Values from experiment

- CsDyCdSe3 (Cmcm, Z = 4, 153 K, diffraction): volume of the unit cell (measured) 744.1 Å³
- CaGa2Ni (Cmcm, 16 atoms per cell, 293 K, diffraction): volume of the unit cell (measured) 292.7 Å³
- Ta4AlC3 (α (413 MAX phase), P63/mmc, 16 atoms per cell): volume of the unit cell (measured) 202 Å³
- Tl2CdSiTe4 (I-42m, 16 atoms per cell, powder, X-ray diffraction): volume of the unit cell (measured) 497.4 Å³
- C10H9BrO3 (P21, 46 atoms per cell, 173 K, diffraction): volume of the unit cell (measured) 502.6 Å³
- CeMnSi (P4/nmm, Z = 2, powder diffraction): volume of the unit cell (measured) 125 Å³
- UGa3 (Pm-3m, Z = 1, X-ray diffraction): volume of the unit cell (measured) 77.09 Å³
- MnBi (NiAs type, P63/mmc, Z = 2): volume of the unit cell (measured) 95.55 Å³
- KFeP2O7 (P21/c, Z = 4, diffraction): volume of the unit cell (measured) 576.4 Å³
- C9H9BiBr3S2 (P-1, Z = 2, 100 K, diffraction): volume of the unit cell (measured) 713.2 Å³
- Pr2TeO2 (I4/mmm, 10 atoms per cell, diffraction): volume of the unit cell (measured) 211.5 Å³
- ThNi5 (P6/mmm, 6 atoms per cell, diffraction): volume of the unit cell (measured) 84.14 Å³
- Fe4N (cubic, Pm-3m, Z = 1): volume of the unit cell (measured) 55 Å³
- PdAsSe (P213, Z = 4, X-ray diffraction): volume of the unit cell (measured) 226.4 Å³
- BiOBr (E0_1 type, P4/nmm, 6 atoms per cell): volume of the unit cell (measured) 125.6 Å³
- LiCaNiF6 (P-31c, 18 atoms per cell, Guinier-de Wolff X-ray powder diffraction): volume of the unit cell (measured) 216.1 Å³
- La3Te4 (I-43d, 28 atoms per cell, diffraction): volume of the unit cell (measured) 892.5 Å³
- Pa (tetragonal, I4/mmm, 2 atoms per cell, 298 K): volume of the unit cell (measured) 50.14 Å³
- Ca2GaFeO5 (Pnma, 36 atoms per cell, diffraction): volume of the unit cell (measured) 443.3 Å³
- Co2HfGa (Fm-3m, Z = 4, 298 K): volume of the unit cell (measured) 219.5 Å³
- SnI4 (D1_1 (SnI4 type), Pa-3, Z = 8, diffraction): volume of the unit cell (measured) 1838 Å³
- PrSi2Ru (P21/m, Z = 2, diffraction): volume of the unit cell (measured) 146.6 Å³
- TbAl3(BO3)4 (R32, hexagonal axes, Z = 3, single crystal, 100 K, single-crystal X-ray diffraction): volume of the unit cell (measured) 543.6 Å³
- Fe3GeTe2 (hexagonal, P63/mmc, Z = 2): volume of the unit cell (measured) 229.8 Å³
- C4H12Si (Pnma, 68 atoms per cell, single crystal, 100 K, single-crystal X-ray diffraction): volume of the unit cell (measured) 681.3 Å³
- UHg2 (AlB2 type, P6/mmm, 3 atoms per cell): volume of the unit cell (measured) 69.16 Å³
- MgAl2O4 (spinel, Fd-3m, Z = 8, single crystal): volume of the unit cell (measured) 523.4 Å³
- TiTe2 (CdI2 type (C6), P-3m1, Z = 1): volume of the unit cell (measured) 80.13 Å³
- LuCu2In (MnCu2Al type, Fm-3m, 16 atoms per cell): volume of the unit cell (measured) 275.8 Å³
- C9H4Cl6O4 (P21, 46 atoms per cell, 173 K, diffraction): volume of the unit cell (measured) 691 Å³
- MgCO3 (magnesite, R-3c, hexagonal axes, 30 atoms per cell, single crystal, natural crystal): volume of the unit cell (measured) 279.1 Å³
- Th2Fe7 (P63/mmc, 36 atoms per cell, diffraction): volume of the unit cell (measured) 578.8 Å³